DFT results

In experiments on LiZnP (F-43m) at ambient pressure, the volume is 16.08 Å³/atom (diffraction). r2SCAN meta-GGA predicts that LiZnP [F-43m] (at 8 GPa) has an average volume per atom of 14.1 Å³/atom. r2SCAN meta-GGA gives NiAl3 [Cmcm, No. 63] an average volume per atom of 14.4 Å³/atom. PET-OMAD-S+D3(BJ) (machine-learned potential) predicts that Rb2Pd3Se4 [Fddd, No. 70] has an average volume per atom of 23.9 Å³/atom. DFT-LDA gives NaSbN2 [R-3m, No. 166] an average volume per atom of 12.5 Å³/atom. r²SCAN+rVV10 predicts that HfZrSe3S3 [Pm, No. 6] has an average volume per atom of 22.0 Å³/atom. As measured, Ta (Im-3m) at ambient pressure has a volume of 18.01 Å³/atom (diffraction). DFT (PBEsol) predicts that Ta [Im-3m] (at 4.5 GPa) has an average volume per atom of 17.3 Å³/atom. r²SCAN+rVV10 predicts that KSrBi [Pnma, No. 62] has an average volume per atom of 41.0 Å³/atom. When unstrained LiF (Fm-3m) is measured, the volume is 8.17 Å³/atom (diffraction). PBEsol+D3(BJ) predicts that LiF [Fm-3m] (+0.5% biaxial strain in the (111) plane) has an average volume per atom of 8.1 Å³/atom. DFT (PBEsol) gives TiSn3O6 [P4/mmm] an average volume per atom of 12.6 Å³/atom. r2SCAN meta-GGA predicts that Mn5P3N8 [P1, No. 1] has an average volume per atom of 10.8 Å³/atom. r2SCAN meta-GGA predicts that LiAgCrO4 [I-4, No. 82] (NM calculation) has an average volume per atom of 13.9 Å³/atom. Measurements on KBrO3 (R3m) find a volume of 16.95 Å³/atom (diffraction). DFT (PBE) gives KBrO3 [R3m, No. 160] an average volume per atom of 18.7 Å³/atom. r2SCAN meta-GGA gives Hf2ZrSb [I-4, No. 82] an average volume per atom of 22.5 Å³/atom. In experiments on Si (Fd-3m), the volume is 20.02 Å³/atom (300 K, diffraction). SCAN predicts that Si has an average volume per atom of 20.1 Å³/atom. PET-OMAD-S (machine-learned potential) predicts that KAg3Br4 [Pm-3m, No. 221] has an average volume per atom of 25.1 Å³/atom. r2SCAN meta-GGA predicts that HoGaO3 [P63cm, No. 185] has an average volume per atom of 12.1 Å³/atom. HSEsol predicts that Ba3Ge7S17 [P1, No. 1] has an average volume per atom of 23.9 Å³/atom. Experiment gives RbF (Fm-3m) at ambient pressure a volume of 22.43 Å³/atom (diffraction). DFT (PBEsol) predicts that rock-salt RbF [Fm-3m] (at 2 GPa) has an average volume per atom of 20.8 Å³/atom. BEEF-vdW predicts that PbInIBr2 [P-1, No. 2] has an average volume per atom of 44.4 Å³/atom. r²SCAN+U gives Ba2HoWO6 [I4/mmm, No. 139] an average volume per atom of 14.8 Å³/atom. Measurements on Li2O (Fm-3m) find a volume of 8.19 Å³/atom (diffraction). DFT (PBE) gives Li2O [Fm-3m, No. 225] an average volume per atom of 8.2 Å³/atom. DFT (PBE) predicts that BaRh2P2 [I4/mmm, No. 139] has an average volume per atom of 20.0 Å³/atom. r2SCAN meta-GGA predicts that Cs2NaIrO4 [I4/mmm, No. 139] has an average volume per atom of 20.2 Å³/atom. r2SCAN meta-GGA predicts that Mg3ZrN2 [P-3m1] has an average volume per atom of 15.2 Å³/atom.